Calculated properties

Task: estimate the r2SCAN+rVV10 result for the (10-13) surface of GaSnSb in P63/mmc.
Answer: work function φ 4.6 eV

Task: estimate the DFT (PBEsol) result for a (001) slab of cubic CrSbSe in No. 198 (6.3 Å film) (remark: doubtful).
Answer: work function φ 4.6 eV

Task: estimate the DFT (r2SCAN) result for a (10-11) slab of trigonal Ti6In2N in No. 164 (2 Ti termination above In).
Answer: work function φ 3.5 eV

Task: estimate the BEEF-vdW result for a (010) slab of monoclinic VMoAs4 in No. 8 (9.8 Å film).
Answer: work function φ 4.8 eV

Task: estimate the r2SCAN+rVV10 result for a (001) slab of monoclinic vanadium(IV) telluride (VTe2) in No. 12 (Te termination above V).
Answer: work function φ 5.2 eV
As measured, VTe2 (P-3m1) has a work function of 4.7 eV (film, 1 layer, (001) face, 300 K, synchrotron photoemission).

Q: What does DFT (PBEsol) give for a (11-20) slab of trigonal TiPt3Si6 in No. 156 (7.6 Å film)?
A: The work function φ is 4.8 eV.

Task: estimate the DFT (LDA) result for a (103) slab of monoclinic Pd3Se4 in No. 12.
Answer: work function φ 5.3 eV

Q: What does DFT (r2SCAN) give for a (310) slab of cubic Zr3TiO in No. 221?
A: The work function φ is 3.2 eV.

Task: estimate the DFT (r2SCAN) result for a (110) slab of brownmillerite-type Ca2MnGaO5 in No. 46 (Mn termination above CaO).
Answer: work function φ 3.0 eV

Task: estimate the DFT (r2SCAN) result for a (010) slab of orthorhombic Pd6Se in No. 62.
Answer: work function φ 4.8 eV

Task: estimate the DFT (r2SCAN) result for a (100) slab of cubic MgHf3N4 in No. 221 (MgHfN2 termination above Hf2N2).
Answer: work function φ 2.4 eV

Q: What does DFT (r2SCAN) give for a (101) slab of monoclinic ZrNb5C5 in No. 12?
A: The work function φ is 3.7 eV.

Q: What does PBEsol+D3(BJ) give for Cd substituting for In in a sheet of In2Si2P3Br3 (16.7% Cd) (remark: doubtful)?
A: The work function φ is 5.8 eV.

Task: estimate the DFT (PBEsol) result for a (110) slab of cubic VIrCoAl in No. 216 (4.2 Å film).
Answer: work function φ 4.8 eV

Q: What does DFT (r2SCAN) give for a (11-20) slab of hexagonal Nb4InC2P in No. 187 (6.4 Å film)?
A: The work function φ is 3.8 eV.

Q: What does MS-PBEl give for the (11-20) surface of PtAuAg2 in P-6m2 (5.6 Å film)?
A: The work function φ is 4.4 eV.

Q: What does DFT (PBEsol) give for a (010) slab of orthorhombic V5Si in No. 65 (6.1 Å film)?
A: The work function φ is 5.2 eV.

Q: What does DFT (r2SCAN) give for a (62-1) slab of monoclinic Fe8Ni in No. 12?
A: The work function φ is 3.8 eV.

Q: What does DFT (LDA) give for a (100) slab of tetragonal Rh2In2Sn in No. 127 (10.6 Å film)?
A: The work function φ is 4.5 eV.

Task: estimate the DFT (r2SCAN) result for a (001) slab of tetragonal YPt2Ge2 in No. 129 (Y termination above Pt).
Answer: work function φ 3.0 eV

Q: What does DFT (r2SCAN) give for a (110) slab of orthorhombic Er3Pt in No. 62?
A: The work function φ is 3.4 eV.

Task: estimate the DFT (PBEsol) result for a (150) slab of orthorhombic YSc2P2S in No. 71.
Answer: work function φ 3.3 eV

Task: estimate the DFT (r2SCAN) result for a (110) slab of tetragonal Th3Si2 in No. 127 (Si termination above Th2Si2).
Answer: work function φ 4.1 eV

Q: What does DFT (r2SCAN) give for a (10-10) slab of trigonal BiRhGeO6 in No. 163 (a half-occupied layer of Bi2O4 termination above RhGe)?
A: The work function φ is 5.3 eV.

Task: estimate the DFT (r2SCAN) result for the (001) surface of RuAl2 in I4/mmm (ending in Al over Ru).
Answer: work function φ 2.9 eV

Q: What does WC give for a thin film exposing the (110) face of PtHg (about 8 Å thick, with Cd for the outermost Hg)?
A: The work function φ is 4.6 eV.

Task: estimate the DFT (r2SCAN) result for a (100) slab of tetragonal RuCuZn2 in No. 139.
Answer: work function φ 4.5 eV

Task: estimate the DFT (r2SCAN) result for a (001) slab of orthorhombic SmPdSn in No. 62 (PdSn termination above Sm).
Answer: work function φ 4.4 eV

Q: What does DFT (r2SCAN) give for a (10-11) slab of rhombohedral Zr6ON in No. 148 (O termination above Zr)?
A: The work function φ is 3.4 eV.

Task: estimate the DFT (PBEsol) result for a (110) slab of orthorhombic Zr3RhN in No. 63 (12.5 Å film).
Answer: work function φ 3.3 eV

Task: estimate the r2SCAN+D3(BJ)-ATM result for a (110) slab of tetragonal MgSc4Ag5 in No. 123 (9.4 Å film).
Answer: work function φ 3.7 eV

Q: What does DFT (r2SCAN) give for a (331) slab of rock salt niobium(III) nitride (a half-occupied layer of Nb termination above N)?
A: The work function φ is 3.8 eV.
Experimentally, NbN (Fm-3m) has a work function of 4.72 eV (MOCVD film, few at.% C and O).